PdTe₂Se₄ (space group Cmmm) was studied in r2SCAN+rVV10, where its mean atomic volume equals 26.9 Å³ per atom. Ti₂Mn₂C₃ (space group C2/m) was studied in r2SCAN, where its mean atomic volume equals 10.6 Å³ per atom. 1T-PtSe2 (space group P-3m1) (-0.5% uniaxial strain along [11-20]) was studied in rev-vdW-DF2, where its mean atomic volume equals 20.5 Å³ per atom. When unstrained PtSe2 (P-3m1) is measured, the volume is 20.18 Å³/atom (diffraction). Within r2SCAN, TaMn4Au (space group F-43m) (remark: doubtful) is found to have a mean atomic volume of 15.3 Å³ per atom.